| Formula | Symmetry | Case | Theory | Remark | Result | observed |
|---|---|---|---|---|---|---|
| monoclinic NiV3O8 | C2 | - | r2SCAN+U | - | net magnetic moment μ 0.00 μB/atom | - |
| rhombohedral Ba4PdO6 | R-3c | - | r²SCAN | - | hole eff. mass (ab plane) 1.8 m0; hole mass parallel to the c-axis 1.2 m0 | - |
| orthorhombic TbErAg2S4 | Cmm2 | - | r²SCAN | - | hole mass parallel to the c-axis 0.71 m0; m_h* along b 0.71 m0; hole effective mass along [100] 0.72 m0 | - |
| tetragonal In2GaF5 | I4mm | +2% uniaxial strain along [110], other dimensions held | rVV10 | without LO-TO splitting | highest-frequency Γ mode without LO–TO splitting 557 1/cm | - |
| zinc-blende ZnTe | F-43m | He interstitial migration, neutral | r²SCAN | - | migration barrier for 3D diffusion 0.59 eV | - |
| orthorhombic TiAg | Pmma | - | PBEsol+SOC | - | theoretical electronic band gap 0.00 eV | - |
| orthorhombic RbTlAl2O4 | Pbca | - | HSE06 | - | theoretical electronic band gap 3.90 eV | - |
| hexagonal SrAuGe | P-6m2 | - | r²SCAN | - | interband imaginary permittivity ε″ at 3 eV 3.0; interband imaginary permittivity ε″ at 5 eV 6.3 | - |
| Ti9O17 | P-1 | -1% biaxial strain in the (010) plane | PET-OMat-S (machine-learned potential) | - | V/N 10.7 Å3/atom | unstrained Ti9O17 (P-1): volume = 10.53 Å³/atom (diffraction) |
| orthorhombic MgHg2Zn2Se5 | C2221 | - | r²SCAN | - | formation energy from the elements -0.71 eV/atom | - |
| monoclinic C2H6Se6 | P21/c | at 2 GPa | PBE0 | doubtful | theoretical electronic band gap 1.09 eV | - |
| NbRu4Al3 | Cmmm | - | HSE06 | - | density of states N(E) averaged over approximately E_F ± 0.2 eV 0.243 states/eV per atom | - |
| triclinic RbScHBP2O9 | P-1 | - | r²SCAN | - | modulus of elasticity in shear 35 GPa; tensile modulus 89 GPa | - |
| monoclinic FeTaO4 (iron orthotantalate) | P2/c | at 600 K | r2SCAN+U | - | lattice component of thermal conductivity (κ_l) 4.6 W/(m K); isotopically pure κ_ph 4.6 W/(m K); lattice thermal conductivity at a grain size of 100 nm 3.6 W/(m K); thermal diffusivity due to phonons 1.3 mm²/s; volumetric specific heat at constant volume 3.49 MJ/(m³ K); anharmonic phonon linewidth as a percentage of phonon frequency (weighted by heat capacity) 4.2 | - |
| Mg4CoFe10O20 | I41/a | - | HSE06 | - | net magnetic moment μ 0.00 μB/atom | - |
| orthorhombic CSe2 (carbon diselenide) | Cmce | at 4 GPa | SCAN0 | - | theoretical electronic band gap 2.55 eV | - |